Simulation summary

When Y<sub>2</sub>O<sub>2</sub>Se (P-3m1) (under biaxial strain of +2.4% in the (0001) plane) is calculated with r2SCAN meta-GGA, the a is 3.924 Å, the lattice parameter c is 6.691 Å, the theoretical density is 5.373 g/cc, the mean distance to the closest neighbouring atom is 2.387 Å, the smallest first-neighbour distance of oxygen is 2.237 Å and the first-shell O bond distance (max.) is 2.331 Å. As measured, NiDySb (F-43m) has a = 6.298 Å (powder). When half-Heusler NiDySb is calculated with AM05, the a is 6.253 Å. As measured, In4Se3 (Pnnm) has a = 15.29, b = 12.307, c = 4.081 Å (orthorhombic layered, powder XRD, on the paper's own axes). We ran DFT (PBEsol) on In<sub>4</sub>Se<sub>3</sub> (Pnnm) and found that its a is 12.247 Å, its b is 15.006 Å and its lattice parameter c is 4.117 Å. When Si on the O site (Si<sub>O</sub>) (site 1 of 5) in CaGe<sub>2</sub>O<sub>5</sub> (P-1) (site fraction 1/20) is calculated with HSE06 hybrid DFT, the a is 5.489 Å, the b is 6.009 Å, the lattice parameter c is 6.897 Å, the average of the 2 shortest interatomic distances from the doping site is 2.004 Å and the change in average atomic volume is 5.824 %.